Calculated properties

Sr0.167Ba1.833Ti6O13 (space group C2/m), random alloy / r2SCAN+U / average volume per atom: 12.8 A^3/atom
Zr2Si2SbTe (space group P4/nmm, #129) / r2SCAN meta-GGA / average volume per atom: 21.6 A^3/atom
Hf5Fe4Rh (space group P4/mmm, #123) / r2SCAN meta-GGA / average volume per atom: 15.8 A^3/atom
Ca2(BO3)Cl (space group P2_1/c, #14) / r2SCAN meta-GGA / average volume per atom: 14.9 A^3/atom; vs observed: volume = 14.96 Å³/atom (diffraction)
C22H36CoN6O12 (space group P-1, #2) / r2SCAN+rVV10 / average volume per atom: 8.3 A^3/atom
InTeI (space group P-1, #2) / rVV10 / average volume per atom: 39.4 A^3/atom; vs observed: InTeI (P21/c): volume = 38.96 Å³/atom (diffraction)
HfTaNbC3 (space group P3m1), +1.2% biaxial strain in the (11-20) plane / DFT (PBEsol) / average volume per atom: 11.5 A^3/atom
LiAgF2 (space group R-3m) / r2SCAN meta-GGA / average volume per atom: 11.8 A^3/atom
Ti2ZnGe3 (space group Amm2, #38) / r2SCAN meta-GGA / average volume per atom: 15.7 A^3/atom
TiTaVO6 (space group P4_2nm, #102) / r2SCAN+U / average volume per atom: 10.9 A^3/atom
Ca2LaCu (space group P4mm) / r2SCAN+SOC / average volume per atom: 32.4 A^3/atom
SrCd2Al3 (space group P6/mmm, #191) / DFT (PBEsol) / average volume per atom: 22.0 A^3/atom
Ba2ZnSbBi (space group Cmc2_1, #36) / PET-OMat-S (machine-learned potential) / average volume per atom: 38.4 A^3/atom
CdSn2As2 (space group R-3m, #166) / r2SCAN+rVV10 / average volume per atom: 24.2 A^3/atom
InGaB2As4 (space group Cm, #8), pressure: 10 GPa / SCAN / average volume per atom: 17.2 A^3/atom
BaSr2S3 (space group Immm, #71) / DFT (PBEsol) / average volume per atom: 28.4 A^3/atom
CoS2Cl2 (space group C2/m, #12) / MACE-MPA-0 (machine-learned potential) / average volume per atom: 21.8 A^3/atom
Sr6AsP2At3 (space group C2/m, #12), C2/m site ordering, fraction of unlike pairs = 67% / DFT (PBEsol) / average volume per atom: 35.0 A^3/atom
BaAu3Ag2 (space group P6/mmm, #191) / r2SCAN meta-GGA / average volume per atom: 22.3 A^3/atom
Pt8Cu (space group I4/mmm) / r2SCAN meta-GGA / average volume per atom: 14.9 A^3/atom
AgGeSiP3 (space group Cm, #8) / r2SCAN meta-GGA / average volume per atom: 20.1 A^3/atom
K3Ce2YS6 (space group C2/m, #12) / r2SCAN+rVV10 / average volume per atom: 27.1 A^3/atom
Li2Pb3ThTe6 (space group C2/m, #12) / r2SCAN+rVV10 / average volume per atom: 32.0 A^3/atom
AuMgBi (space group F-43m, #216), pressure: 3 GPa / r2SCAN meta-GGA / average volume per atom: 23.5 A^3/atom